Simulation summary

[PET-OMat-S (machine-learned potential)] Au5 In2 Sn1 [I4/mmm]: C11 = 72.39 GPa, C12 = 65.47 GPa, C13 = 69.92 GPa, C33 = 152.7 GPa, C44 = 7.49 GPa
[MACE-MPA-0 (machine-learned potential)] ZrSi4C5 [R3m]: C11 = 318.9 GPa, C12 = 123.5 GPa, C13 = 103.9 GPa, C33 = 417.1 GPa, C44 = -59.05 GPa
[revPBE] rhombohedral BFO [R3c] (remark: from a calculation that gave no moduli): C11 = 171 GPa, C12 = 91.2 GPa, C13 = 27.0 GPa, C33 = 109 GPa, C44 = 17.8 GPa, C66 = 39.9 GPa [expt.: C11 215 GPa (by acoustic pump-probe spectroscopy, on a single crystal), C44 40 GPa (by acoustic pump-probe spectroscopy, on a single crystal)]
[EAM (force field)] Al4 Cu1 Mo1 [P4/mmm] (remark: doubtful: it relaxed to a cell whose proportions differ from the given one's by over 8%): C11 = 57.89 GPa, C12 = 113.0 GPa, C13 = 70.81 GPa, C33 = 82.72 GPa, C44 = 10.95 GPa